First-principles data

At the PBEsol+U level, SrRuO4 (I4_1/a, No. 88) (remark: without LO-TO splitting) shows a highest zone-center phonon frequency of 833 cm⁻¹.
According to MACE-MPA-0 (machine-learned potential), Ir2Ni (P-3m1, No. 164) (uniaxial strain ∥ [11-20]: +1%) (remark: without LO-TO splitting) has a highest zone-center phonon frequency of 222 cm⁻¹.
According to PBEsol, In3GaAlSb5 (R3m, No. 160) (remark: without LO-TO splitting) has a highest zone-center phonon frequency of 309 cm⁻¹.
At the PBEsol level, TiV4Mo (F-43m, No. 216) (remark: without LO-TO splitting) shows a highest zone-center phonon frequency of 395 cm⁻¹.
According to r2SCAN, Bi2MnS4 (C2/m, No. 12) (remark: without LO-TO splitting) has a highest zone-center phonon frequency of 298 cm⁻¹.
According to r2SCAN+rVV10, SbAsTe3 (Pnma, No. 62) (remark: without LO-TO splitting) has a highest zone-center phonon frequency of 197 cm⁻¹.
According to r2SCAN, Ca2PtCuAl4 (Amm2, No. 38) (remark: without LO-TO splitting) has a highest zone-center phonon frequency of 339 cm⁻¹.
At the r2SCAN+rVV10 level, Cu2BeSiTe4 (I-42m, No. 121) (remark: without LO-TO splitting) shows a highest zone-center phonon frequency of 468 cm⁻¹.
At the PET-MAD-S 1.6 (machine-learned potential) level, LaIrPoO6 (P312, No. 149) (remark: without LO-TO splitting) shows a highest zone-center phonon frequency of 625 cm⁻¹.
At the r2SCAN level, BaHf4(PO4)6 (R-3, No. 148) (remark: without LO-TO splitting) shows a highest zone-center phonon frequency of 1228 cm⁻¹.
According to PBEsol, MnNi3S4 (P-43m, No. 215) (biaxial ε_∥ = -0.75%, (110) plane) (remark: without LO-TO splitting) has a highest zone-center phonon frequency of 441 cm⁻¹.
According to r2SCAN, CaNb2O6 (P-31m) (remark: has imaginary modes; without LO-TO splitting) has a highest zone-center phonon frequency of 735 cm⁻¹. In experiments on CaNb2O6 (Pbcn), the highest zone-centre phonon is 904 cm⁻¹ (powder, FT-Raman at room temperature).